When LuFCl2 (space group C2/c) (at 12 GPa) is calculated with MS0, the volume is 17.0 Å³/atom.

When Cr<sub>2</sub>Se<sub>5</sub>W (space group P312) is calculated with r2SCAN+rVV10, the volume is 21.2 Å³/atom.

When Cu3Au-type Ir<sub>3</sub>Nb is calculated with DFT (r2SCAN), the volume is 14.8 Å³/atom. In the lab, it shows a volume of 14.72 Å³/atom (diffraction).

We ran DFT (r2SCAN) on FeGa<sub>3</sub>IrTi<sub>3</sub> (space group P-6) and found that its volume is 15.0 Å³/atom.

When VW3S7Te (space group P3m1) is calculated with HSE06+D3(BJ), the volume is 17.4 Å³/atom.

We ran DFT (r2SCAN) on MgAl2GeN4 (space group Pmn21) and found that its volume is 11.0 Å³/atom.

When Cs<sub>2</sub>H<sub>6</sub>InNa (space group Fm-3m) is calculated with DFT-PBEsol, the volume is 16.6 Å³/atom.

We ran r2SCAN+rVV10 on Cl<sub>6</sub>KNpTl (space group P-31c) and found that its volume is 33.3 Å³/atom.

We ran DFT-PBEsol on CaH<sub>2</sub> (space group P4<sub>2</sub>/mnm) and found that its volume is 15.2 Å³/atom. As measured, CaH2 (Pnma) has a volume of 11.98 Å³/atom (diffraction).

We ran DFT (r2SCAN) on NbS (space group Fm-3m) and found that its volume is 16.0 Å³/atom. Experiment gives NbS (P-6m2) a volume of 15.55 Å³/atom (diffraction).

We ran r2SCAN+rVV10 on a random alloy of SnSe1.741Te0.259 (space group P-3m1) and found that its volume is 27.3 Å³/atom.

We ran r2SCAN+rVV10 on C<sub>4</sub>H<sub>12</sub>N<sub>10</sub>O<sub>8</sub> (space group P-1) and found that its volume is 9.0 Å³/atom. Experiment gives C4H12N10O8 (P-1) a volume of 9.45 Å³/atom (173 K, diffraction).

We ran DFT (r2SCAN) on CrMn<sub>5</sub>Ta<sub>6</sub> (space group Cmmm) and found that its volume is 14.2 Å³/atom.

We ran DFT (r2SCAN) on YCu6Ge2 (space group P4/mmm) and found that its volume is 14.4 Å³/atom.

We ran DFT-PBEsol on PtRh<sub>2</sub> (space group P-3m1) and found that its volume is 14.0 Å³/atom.

We ran DFT (r2SCAN) on Fe<sub>6</sub>IrSi (space group P4/mmm) and found that its volume is 12.1 Å³/atom.